strontium lithium nitridoaluminate (space group #2) by vdW-DF2 → volume 12.1 Å³ per atom
titanium monoxide (space group #189), biaxial ε∥ = -0.8%, (10-10) plane by DFT (LDA) → volume 9.7 Å³ per atom; vs expt.: unstrained TiO (Fm-3m): volume 9.11 Å³/atom (diffraction)
VTe4I (space group #2) by r²SCAN+rVV10 → volume 31.4 Å³ per atom
Rb2BaNb2O7 (space group #12) by DFT-r2SCAN → volume 15.5 Å³ per atom